Calculated properties

Formula; Symmetry; System; Functional; Remark; Result; experimental value
VFe2Pd6 intermetallic; C2/m; -; r2SCAN; -; magnetic moment per atom 0.59 μ_B/atom; -
WAs2 (tungsten arsenide); C2/m; -; OFR2; -; average DOS within approximately ±0.2 eV of the Fermi level 0.385 states/eV per atom; -
Hf3Sr4Ba2O10S2; Cmce; -; r2SCAN; -; magnetic moment per atom 0.00 μ_B/atom; -
Ga2BiAs; I-42d; face: (0 0 1); r2SCAN+rVV10, with faces that a learned potential relaxed and DFT didn't; -; formation energy of a 5 nm nanoparticle from MLIP-relaxed slabs (no DFT relaxation) -0.045 eV per atom; -
monoclinic ZrO2; P21/c; Ca on Zr's site next to F on O's site; PBE0; the host may rearrange around Ca_Zr–F_O(+1); (+1/−1) CTL above the VBM 1.50 eV; -
Ag4Zn5Al2 intermetallic; P2/m; -; r2SCAN; -; "reflectivity (450 nm) 73 %; reflectivity (550 nm) 75 %; reflectivity (633 nm) 75 %; reflectivity (650 nm) 75 %"; -
Ta5Nb4Rh2 intermetallic; C2/m; -; r2SCAN; -; "optical absorption per unit volume of a small spherical particle in water between 400 and 700 nm 13 μm²/μm³; optical absorption per unit volume of a small spherical particle in water between 700 and 1350 nm 3.0 μm²/μm³"; -
BaCmCl5; C2/c; -; r2SCAN+rVV10; -; "absolute local spin moment on curium including SOC 6.55 μB; total ms (with SOC) 6.84 μB per formula unit"; -
SrYZn2; P4/mmm; -; r2SCAN; -; "reflection dip wavelength λ_dip 560 nm; reflectivity at the dip wavelength 47 %"; -
Au3In3Sb (gold indium antimonide); R-3; -; r2SCAN; -; "interband imaginary permittivity ε″ at 3 eV 7.7; interband imaginary permittivity ε″ at 5 eV 3.4"; -
Nb5MoMn4; P4/mmm; -; r2SCAN; -; "colour parameter L* 84; colour parameter a* 0.00; yellowness (b*) 1; C* (CIELAB color) 1"; -
ScMgSn2; I4/mmm; -; r2SCAN; -; theoretical Eg (with SOC) 0.00 eV; -
Lu2S3 (lutetium sulfide); R-3m; -; HSE06+D3; -; conduction-band effective mass 0.57 mₑ; -
CoPtCu10; C2/m; at 1.5 GPa; PBEsol; without LO-TO splitting; highest Γ-point phonon frequency 272 cm⁻¹; -
EuZrSe3 (europium zirconium selenide); Pnma; -; r2SCAN+U; -; site-averaged Eu spin moment (incl. induced contributions) 6.98 μB; -
K8Pb2O9; P1; -; HSE06; -; theoretical E_gap 2.68 eV; -
TmPS; Pnma; -; r2SCAN; -; VB1–VB2 splitting 0.00 eV; -
ZnIn2SnO6 (zinc indium tin oxide); R3; -; r2SCAN+rVV10; -; "elongation of the crystal's equilibrium form 1; Wadell sphericity of the Wulff polyhedron 0.95"; -
cubic GaN; -; gallium vacancy migration, ion charge: 3, path: the easiest; r2SCAN on a learned potential's paths; -; E_mig 2.06 eV; -
Sb2Se2Te; R-3m; -2% [11-20] uniaxial strain; rVV10; -; min. optical phonon freq. at Γ (imag. as negative) 39.84 cm⁻¹; -
Mg2C3 (magnesium carbide); C2/m; (100) slab, 14.0 Å slab; HSE06; -; surface electron affinity χ 2.85 eV; -
wurtzite ZnTe; P63mc; +1% [11-20] uniaxial strain; HSE06; -; ⟨ε⊥⟩ -0.266 %; -
ordered Hf0.75Zr0.25N; Pm-3m; -; r2SCAN; -; "shear modulus of elasticity 163 GPa; E-modulus 409 GPa"; -
Zn2V4O9 (zinc vanadium oxide); P-1; -; r2SCAN+U; -; magnetic moment per atom 0.40 μ_B/atom; -
ZrWCr; Imma; -; r2SCAN; -; "EFG tensor eigenvalue Vzz for Zr -1.94 ×10²¹ V/m²; η of the EFG at Zr 0.84; magnitude of the Zr quadrupole coupling constant 8.24 MHz; position of the highest-frequency peak in the zirconium NQR spectrum 2.24 MHz; EFG tensor eigenvalue Vzz for W -6.41 ×10²¹ V/m²; η of the EFG at W 0.23"; -
TiO2; C2/m; -; r2SCAN; -; volume 12.5 Å³/atom; TiO2 (P42/mnm): volume 10.41 Å³/atom (diffraction)
CdNiF6 (cadmium nickel fluoride); R-3; -; r2SCAN+U shifted to the HSE06 gap; -; "photon energy hν at the 1 per micron onset of direct absorption 4.05 eV; theoretical E_onset − Eg 0.08 eV; photon energy hν at the 10 per micron onset of direct absorption 4.20 eV; α_dir(589 nm) 0.00 per μm; theoretical maximum power conversion efficiency of a 0.5 μm thick solar cell from direct absorption 0.0 %"; -
Ca4PtAu2; R-3m; -; r2SCAN; -; Fermi-level DOS including spin-orbit effects 0.57 per eV per atom; -
Ti4Ni4In2BiSb; I-4; -; HISS; -; "longitudinal acoustic velocity (polycrystalline average) 5.449 km s⁻¹; vt (polycrystal) 3.001 km s⁻¹; elastic Debye temperature θD 386.9 K"; -
WScCa2S3O3; P1; -; HSE06; -; volume 17.3 Å³/atom; -
Rb2MgTe2O6; R-3m; -; r2SCAN; -; formation energy from the elements -1.72 eV per atom; -
AgInGa4Te4Se4; P-42m; -; SevenNet-0 (machine-learned potential); -; "Hill shear modulus 11.24 GPa; Young's modulus (Voigt–Reuss–Hill average) 29.78 GPa; elastic constant C11 41.53 GPa; elastic constant C12 31.39 GPa; elastic constant C13 20.02 GPa; elastic constant C33 34.18 GPa"; -